First-principles data

1. SrC3 (space group C2/m): PET-MAD, harmonic, at constant volume, on a structure that the potential relaxed and DFT didn't harmonic heat capacity at 298 K by a learned potential 68.8 J/(mol K)
2. Sm3Rh3Al (space group Cmcm): a learned potential, harmonic, at constant volume, without any electrons' part, on a structure that the potential relaxed and DFT didn't harmonic heat capacity at 298 K by a learned potential 168.0 J/(mol K)
3. CdGaAsO (space group P-3): PET-MAD, harmonic, at constant volume, on a structure that the potential relaxed and DFT didn't harmonic heat capacity at 298 K by a learned potential 87.2 J/(mol K)
4. PdSi6 (space group Cmcm): PET-MAD, harmonic, at constant volume, on a structure that the potential relaxed and DFT didn't harmonic heat capacity at 298 K by a learned potential 143.5 J/(mol K)
5. Zr8NbPb3C6 (space group P63/mcm), element: Pb: a learned potential, harmonic, at constant volume, without any electrons' part, on a structure that the potential relaxed and DFT didn't harmonic heat capacity at 298 K by a learned potential 364 J/(mol K)
6. Ni2TaSi (space group P63/mmc): PET-MAD, harmonic, at constant volume, on a structure that the potential relaxed and DFT didn't harmonic heat capacity at 298 K by a learned potential 90.4 J/(mol K)
7. Ta5CuGe3 (space group P63/mcm), element: Ge: a learned potential, harmonic, at constant volume, without any electrons' part, on a structure that the potential relaxed and DFT didn't harmonic heat capacity at 298 K by a learned potential 212.4 J/(mol K)
8. Li3O (space group Pmmn): PET-MAD, harmonic, at constant volume, on a structure that the potential relaxed and DFT didn't harmonic heat capacity at 298 K by a learned potential 72.4 J/(mol K)
9. La3NdNi2Ti2O12 (space group P-1): a learned potential, harmonic, at constant volume, without any electrons' part, on a structure that the potential relaxed and DFT didn't harmonic heat capacity at 298 K by a learned potential 396 J/(mol K)
10. TlRuO4 (space group P21/c): PET-OMat, harmonic, at constant volume, on a structure that the potential relaxed and DFT didn't harmonic heat capacity at 298 K by a learned potential 120.6 J/(mol K)
11. Ti2GeN (space group P63/mmc), element: Ge: a learned potential, harmonic, at constant volume, without any electrons' part, on a structure that the potential relaxed and DFT didn't harmonic heat capacity at 298 K by a learned potential 80.8 J/(mol K)
12. BaSrY2S5 (space group Cmcm): PET-MAD, harmonic, at constant volume, on a structure that the potential relaxed and DFT didn't harmonic heat capacity at 298 K by a learned potential 209.7 J/(mol K)
13. Bi3AlO6 (space group P21): a learned potential, harmonic, at constant volume, without any electrons' part, on a structure that the potential relaxed and DFT didn't harmonic heat capacity at 298 K by a learned potential 202 J/(mol K)
14. PbGe7O16 (space group C2): a learned potential, harmonic, at constant volume, without any electrons' part, on a structure that the potential relaxed and DFT didn't harmonic heat capacity at 298 K by a learned potential 418 J/(mol K)
15. RuPd3P5 (space group Pc): PET-MAD, harmonic, at constant volume, on a structure that the potential relaxed and DFT didn't harmonic heat capacity at 298 K by a learned potential 197.1 J/(mol K)
16. RbBiO3 (space group Pm-3m): a learned potential, harmonic, at constant volume, without any electrons' part, on a structure that the potential relaxed and DFT didn't harmonic heat capacity at 298 K by a learned potential 109.0 J/(mol K)
17. α-beryllium nitride (Be3N2): a learned potential, harmonic, at constant volume, without any electrons' part, on a structure that the potential relaxed and DFT didn't harmonic heat capacity at 298 K by a learned potential 61.0 J/(mol K); vs experiment: heat capacity = 64.358 J/(mol K) (α, single crystal, 298.15 K, low-temperature calorimetry)
18. MgO (magnesium oxide) (space group Fm-3m), element: Mg: a learned potential, harmonic, at constant volume, without any electrons' part, on a structure that the potential relaxed and DFT didn't harmonic heat capacity at 298 K by a learned potential 36.0 J/(mol K); vs experiment: heat capacity = 37.15 J/(mol K) (periclase, 298 K)
19. HfNbSi2 (space group P21/c): PET-MAD, harmonic, at constant volume, on a structure that the potential relaxed and DFT didn't harmonic heat capacity at 298 K by a learned potential 88.4 J/(mol K)
20. Ta3N2 (space group I4/mmm): PET-MAD, harmonic, at constant volume, on a structure that the potential relaxed and DFT didn't harmonic heat capacity at 298 K by a learned potential 101.5 J/(mol K)
21. FeTa2O6 (iron(II) tantalate) (space group P42/mnm): a learned potential, harmonic, at constant volume, on a structure that the potential relaxed and DFT didn't harmonic heat capacity at 298 K by a learned potential 170.1 J/(mol K)
22. Na5AgAl2F12 (space group R3): a learned potential, harmonic, at constant volume, without any electrons' part, on a structure that the potential relaxed and DFT didn't harmonic heat capacity at 298 K by a learned potential 416 J/(mol K)
23. Lu2Zn2O5 (space group Pnnm): PET-MAD, harmonic, at constant volume, on a structure that the potential relaxed and DFT didn't harmonic heat capacity at 298 K by a learned potential 185.4 J/(mol K)
24. Zr3NbNi2N (space group Fd-3m), element: Nb: a learned potential, harmonic, at constant volume, without any electrons' part, on a structure that the potential relaxed and DFT didn't harmonic heat capacity at 298 K by a learned potential 156.1 J/(mol K)
25. Hf2TiN4 (space group Cmc21): PET-MAD, harmonic, at constant volume, on a structure that the potential relaxed and DFT didn't harmonic heat capacity at 298 K by a learned potential 129.5 J/(mol K)
26. Ba8Hf7TiO24 (space group R-3m): a learned potential, harmonic, at constant volume, without any electrons' part, on a structure that the potential relaxed and DFT didn't harmonic heat capacity at 298 K by a learned potential 824 J/(mol K)
27. Lu2RuO5 (space group C2/m): PET-OMat, harmonic, at constant volume, on a structure that the potential relaxed and DFT didn't harmonic heat capacity at 298 K by a learned potential 157.6 J/(mol K)
28. TaW2N5 (space group Pbca): PET-MAD, harmonic, at constant volume, on a structure that the potential relaxed and DFT didn't harmonic heat capacity at 298 K by a learned potential 135.2 J/(mol K)
29. MgWAg2 (space group P4/nmm): PET-MAD, harmonic, at constant volume, on a structure that the potential relaxed and DFT didn't harmonic heat capacity at 298 K by a learned potential 95.2 J/(mol K)
30. BaSn2O5 (space group Cmmm): PET-MAD, harmonic, at constant volume, on a structure that the potential relaxed and DFT didn't harmonic heat capacity at 298 K by a learned potential 159.2 J/(mol K)
31. AlSi3C3N (space group Pm): a learned potential, harmonic, at constant volume, without any electrons' part, on a structure that the potential relaxed and DFT didn't harmonic heat capacity at 298 K by a learned potential 108.8 J/(mol K)
32. LiGaSe2 (space group Pna21): a learned potential, harmonic, at constant volume, without any electrons' part, on a structure that the potential relaxed and DFT didn't harmonic heat capacity at 298 K by a learned potential 90.4 J/(mol K); vs experiment: heat capacity = 96.2 J/(mol K) (295 K, calorimetry)